## Y4Bi3Se (Cmmm, no. 65)
r²SCAN+rVV10 results
Y 4d PDOS at E_F (states/eV/Y atom): 0.43
Bi 6s PDOS at E_F (states/eV/Bi atom): 0.002
Bi 6p PDOS at E_F (states/eV/Bi atom): 0.076
Se 4p PDOS at E_F (states/eV/Se atom): 0.046

## AlTaO4 (F-43m, no. 216), in the unit cell of GaTaO4
r²SCAN+D3(BJ)-ATM results
minimum optical phonon frequency ω_min at the Γ point (imaginary modes negative): 136.5 1/cm
direction-averaged optical dielectric constant: 2.138
polarization-averaged long-wavelength refractive index: 1.462
optical birefringence (extraordinary minus ordinary): 0.000

## Ru2B3 (P63/mmc, no. 194), P_B (6-fold site), 1 out of 24
vdW-DF3-opt1 results
remark: doubtful: it includes the strain energy of another functional's geometry
substitutional energy: 0.98 eV

## LiTlSSe (I212121, no. 24)
evGW@r²SCAN results
calculated smallest valence-to-conduction band gap at the same k-point: 2.322 eV

## CoCl3, neutral Cl vacancy in a sheet, 32-atom cell
PBEsol+SOC results
M_tot per cell: 2.998 Bohr magnetons
largest on-site spin moment: 1.308 Bohr magnetons
maximum on-site orbital magnetic moment (absolute value): 0.119 Bohr magnetons

## Gd(SO3)F (P21/m, no. 11)
r²SCAN results
magnetic moment: 1.17 Bohr magnetons per atom

## Ta5Mo4Pd (P4/mmm, no. 123)
r²SCAN results
real relative permittivity (n² − k²) at 633 nm: -3.4
ε″(633 nm): 26

## C18H10Cl2O2S2 (P-1), at 3 GPa
HSE06+D3 results
a-axis lattice constant: 3.626 Å
lattice parameter b: 8.462 Å
unit-cell parameter c: 10.93 Å
ρ_calc: 1.959 g/cc
mean nearest-neighbour (NN) spacing: 1.261 Å
shortest O nearest-neighbour distance: 1.224 Å
expt.: C18H10Cl2O2S2 (P-1): a = 3.861, b = 8.825, c = 11.232 Å (single crystal, 130 K, single-crystal X-ray diffraction, on the paper's own axes)

## Tl2Ba2O5 (Pnma, no. 62)
r²SCAN results
volume: 18.4 Å3/atom
expt.: volume = 18.17 Å³/atom (diffraction)

## Li2AgAuSnS4 (I222)
PBEsol results
volume: 20.7 Å3/atom

## Li5SrMgBi2Sb (R3m, no. 160)
HSE06+D3 results
formation enthalpy: -0.80 eV/atom

## Pt2Br5ClI2 (Cm, no. 8)
rVV10 results
formation enthalpy: -0.57 eV/atom

## LiPd2Zn (Fm-3m, no. 225)
LDA results
formation enthalpy: -0.60 eV/atom

## Fe6RuAl8 (P4/mmm, no. 123)
r²SCAN results
formation enthalpy: -0.25 eV/atom

## SrMg2Br6 (P-31m, no. 162)
r²SCAN + SOC results
hole-band spin splitting: 0.00 meV
valence-band spin-splitting coefficient α: 0.00 eV Å
conduction-electron spin splitting: 0.00 meV
conduction-band spin-splitting coefficient α: 0.00 eV Å

## MnPt2Sb (I4/mmm), on the lattice of MnRh2Sb
OFR2 results
density of states within about 0.2 eV of the Fermi energy: 0.569 states/eV per atom
⟨v_F⟩: 4.028 10⁵ m/s
spin polarization near E_F: 12.73 %
largest on-site spin moment: 3.776 Bohr magnetons